Simulation summary

Calculations on YbPd3B (Pm-3m) with r2SCAN yield a colour parameter L* of 78, an a* of -8, a yellowness (b*) of 4 and a CIE 1976 a,b chroma of 9. With r2SCAN, we obtain for high-temperature monoclinic bismuth(III) phosphate a bulk modulus K of 61 GPa. In the lab, BiPO4 (monazite-type monoclinic (phase II), P21/c) shows a bulk modulus of 101 GPa (300 K, high-pressure powder XRD). Calculations on holes in CaPtSi (P213) with HSE06 + spin-orbit coupling yield a maximum power factor per unit relaxation time (PF/τ) at 300 K of 1.1 ×10¹⁰ W/(m K² s), a maximum power factor per unit relaxation time (PF/τ) at 600 K of 3.9 ×10¹⁰ W/(m K² s) and a maximum power factor per unit relaxation time (PF/τ) at 900 K of 8.2 ×10¹⁰ W/(m K² s). Calculations on Sn₂Ga₂La₅ (Cmce) with r2SCAN yield an orbital-resolved DOS at EF for La 5d (eV⁻¹ per La atom) of 0.52, an orbital-resolved DOS at EF for La 4f (eV⁻¹ per La atom) of 0.082, an orbital-resolved DOS at EF for Ga 4s (eV⁻¹ per Ga atom) of 0.013, an orbital-resolved DOS at EF for Ga 4p (eV⁻¹ per Ga atom) of 0.66, an orbital-resolved DOS at EF for Sn 5s (eV⁻¹ per Sn atom) of 0.011 and an orbital-resolved DOS at EF for Sn 5p (eV⁻¹ per Sn atom) of 0.55. With r²SCAN shifted to the HSE06 gap + spin-orbit coupling, we obtain for SrBi₆O₂₀P₄ (P1̄) a direct absorption onset at α = 1 μm⁻¹ of 4.47 eV, a theoretical absorption onset relative to the band gap of 0.09 eV, a direct absorption onset at α = 10 μm⁻¹ of 4.60 eV, an absorption coefficient at 589 nm from direct transitions of 0.00 per μm and a η_max of an ideal 0.5 μm thick solar cell (direct transitions only) of 0.0 %. Calculations on Ni₂ZrGe₂ (I4/mmm) with r2SCAN (remark: metallic, and in good metals electrons carry most of the heat) yield a Wiedemann–Franz estimate of κe at T = 300 K of 39 W m-1 K-1, a Pugh's ductility index (B/G) of 2.60, a longitudinal sound velocity vL of 5.53 km/s, a shear sound velocity of 2.79 km/s, an average elastic wave velocity vm of 3.13 km/s, a T_Debye of 381 K and a κL,min of 1.0 W m-1 K-1. With PBEsol, we obtain for WSTe (F4̄3m) a lowest optical-branch frequency at the BZ center (negative for an imaginary mode) of 53.15 cm^-1. Calculations on Os₂LiRbO₈ (C2/m) with r²SCAN shifted to the HSE06 gap yield a RI (long-wavelength limit) of 1.93, an ion-clamped dielectric constant of 3.71, an optical constant n at 589 nm of 2.00, a long-wavelength birefringence of 0.138, a birefringence at a wavelength of 589 nm of 0.169 and a direct absorption onset at α = 1 μm⁻¹ of 1.89 eV.